phonons alone in r2SCAN, at 300 K predicts that CsIrAs (P4/nmm) has a mean free path of electrons at 300 K in r2SCAN of 10.2 nm.
r²SCAN gives BaMgSn (P4/nmm) a density of 4.67 g/cm³, a cohesive energy of 3.03 eV/atom and a states at Fermi level of 0.09 per eV per atom.
r²SCAN gives Ga6Fe6Ti (No. 12) a largest atomic moment of 2.59 μB, a magnetisation of 0.87 T, a size of the spin polarisation at Fermi level of 10 % and a lead of parallel spins over the best other order of 66 meV per magnetic atom.
GGA-PBEsol gives alpha-Sn (Fd-3m) (+0.5% biaxial strain in the (001) plane) (remark: without LO-TO splitting) a highest zone-center phonon frequency of 182 cm-1. In experiments on Sn (diamond cubic (alpha-Sn), Fd-3m), the highest zone-centre phonon is 198 cm⁻¹ (film, 300 K, Raman spectroscopy).
r2SCAN+rVV10 gives NaGeI3 (No. 36) a volume of 34.2 Å³/atom.
r²SCAN gives Na2Ca3I8 (R-3m) a net magnetic moment of 0.00 μB/atom.
rev-vdW-DF2 gives ReMoS4 (No. 59) a formation energy of -0.80 eV/atom.
GGA-PBE gives SnSc3B4 (No. 47) a formation energy of -0.66 eV/atom.
r2SCAN+U+rVV10 gives ReWCl7 (No. 12) a formation energy of -0.92 eV/atom.
rSCAN predicts that zinc-blende BeS (F-43m) (+1% uniaxial strain along [110], other dimensions held) has an energy relative to the unstrained cell of 0.775 meV/atom and a uniaxial stress, positive in tension of 1.964 GPa.
r²SCAN gives ThY2SrO6 (No. 156) a density of 6.59 g/cm³, an energy above competing phases of 145 meV/atom and a cohesive energy of 6.95 eV/atom.
r²SCAN gives CuCsSe (No. 63) a volume of 34.7 Å³/atom.
r2SCAN+U gives K2CrI4F (P4/mmm) a largest atomic moment of 2.68 μB, a magnetisation of 0.00 T and a lead of parallel spins over the best other order of -11 meV per magnetic atom.
GGA-PBE gives Na2BeO2 (I4/mmm) a calculated band gap of 2.47 eV.
GGA-PBEsol gives SnBeS2 (No. 115) a lowest optical phonon at the zone centre (negative if imaginary) of 95.30 cm⁻¹.
r2SCAN+rVV10 predicts that V2PO4N (No. 9) has a density of 4.03 g/cm³ and a cohesive energy of 5.94 eV/atom.
GGA-PBE gives NiCoSi4 (No. 123) (-1.2% biaxial strain parallel to (001)) a lattice constant a of 3.755 Å, a lattice constant c of 5.468 Å, a density of 4.952 g/cm³, a mean distance to the nearest neighbour of 2.313 Å, a shortest distance from Si to its first shell of neighbours of 2.308 Å and a longest distance from Si to its first shell of neighbours of 2.785 Å.
r²SCAN gives BeCN2 (Cmc21) a largest coupling of a longitudinal thickness vibration of 0.6 %, a largest longitudinal piezoelectric strain coefficient of 1.0 pC/N, a largest longitudinal piezoelectric stress coefficient of 0.58 C/m², a largest longitudinal piezoelectric voltage coefficient of 10.8 mV m/N, a hydrostatic piezoelectric coefficient of 0.3 pC/N and a largest piezoelectric shear coefficient of 2.6 pC/N.
GW (G0W0 from PBE) predicts that CaHI (calcium hydride iodide) (No. 194) has a calculated band gap of 4.35 eV.
r²SCAN gives Zr5Ti (P-62m) a net magnetic moment of 0.00 μB/atom.
r²SCAN gives Ce2SbN2 (No. 139) a density of 6.79 g/cm³, a cohesive energy of 5.51 eV/atom and a states at Fermi level of 0.22 per eV per atom.
SevenNet-l3i5 (machine-learned potential) gives Cu (copper) (+2.25% biaxial strain parallel to (001)) a volume of 11.9 Å³/atom. Experimentally, unstrained Cu (Fm-3m) has a volume of 11.49 Å³/atom (180 K, diffraction).
GGA-PBEsol predicts that Na (Im-3m) (started as I-43d) (remark: doubtful) has a mean distance to the nearest neighbour of 3.586 Å, a lattice constant a of 4.140 Å and a shortest distance from Na to another atom of 3.586 Å. In experiments on it, a = 4.3 Å (298 K).
r²SCAN gives Sr7Co2O10 (Imm2) a density of 5.24 g/cm³, an energy above competing phases of 33 meV/atom, a cohesive energy of 5.20 eV/atom and a states at Fermi level of 0.18 per eV per atom.